Zr2TiIn3 in No. 65 by r²SCAN (remark: metallic, and in good metals electrons carry most of the heat) => K/μ 1.72, compressional wave velocity 4.79 km/s, shear sound velocity 2.74 km/s, v_m 3.05 km/s, characteristic Debye temperature Θ 328 K, minimum lattice thermal conductivity 0.75 W/(m K)
Ba2LaTeO6 in C2/m by r²SCAN => N(E_F) including spin-orbit coupling 0.26 per eV per atom
CsRbMnBr4 in No. 11 by r²SCAN+U+rVV10 => Curie–Weiss θ -3.9 K
Ba3Cr2NbO9 in No. 164 by r²SCAN+U => elastic modulus c11 323 GPa, elastic modulus c12 101 GPa, elastic modulus c13 89.2 GPa, elastic modulus c33 338 GPa, elastic modulus c44 98.3 GPa, elastic modulus c14 15.5 GPa
Ce2(CN2)N2 in No. 164 by r²SCAN shifted to the HSE06 gap => calculated absorption onset relative to the band gap 0.09 eV, direct absorption onset at α = 10 μm⁻¹ 2.33 eV, linear absorption coefficient (direct transitions, 589 nm) 0.00 per μm, maximum theoretical PV efficiency for a 0.5-micrometer-thick absorber (direct absorption only) 16.3 %
Nd2Co2SiC in Immm by r²SCAN => Nd 5d electron count per atom (filled states) 2.1, neodymium 5d band centre (filled states only, Fermi level at zero) -2.47 eV, Co 3d electron count per atom (filled states) 7.9, cobalt 3d band centre (filled states only, Fermi level at zero) -2.18 eV, Si 3p electron count per atom (filled states) 3.1, silicon 3p band centre (filled states only, Fermi level at zero) -3.12 eV
C15 ZrCo2 in No. 227, -1.6% uniaxial strain along [001] by SevenNet-0 (machine-learned potential) => cell volume per atom 14 Å³ per atom [lab value: unstrained ZrCo2 (Fd-3m): volume 13.89 Å³/atom (diffraction)]
CaYPd2 in No. 225 by r²SCAN => 400–700 nm absorption cross section per volume of a sphere in water in the small-particle limit 35 μm²/μm³, 700–1350 nm absorption cross section per volume of a sphere in water in the small-particle limit 5.3 μm²/μm³
YScAl2 in No. 123 by r²SCAN => imaginary part of the interband dielectric function at 0.5 eV 7.7, imaginary part of the interband dielectric function at 0.75 eV 12, imaginary part of the interband dielectric function at 1 eV 18, imaginary part of the interband dielectric function at 1.25 eV 26, imaginary part of the interband dielectric function at 1.5 eV 41, imaginary part of the interband dielectric function at 2 eV 29
Sc4PtNi2Ga in No. 166 by vdW-DF-cx => average DOS within approximately ±0.2 eV of the Fermi level 0.651 states/eV per atom
Ag2GeS3 in No. 36 by r²SCAN => cell volume per atom 22 Å³ per atom [lab value: volume 22.06 Å³/atom (diffraction)]
Ag2Ga2Te3Se in No. 5 by HSE06 => calculated bandgap energy 1.3 eV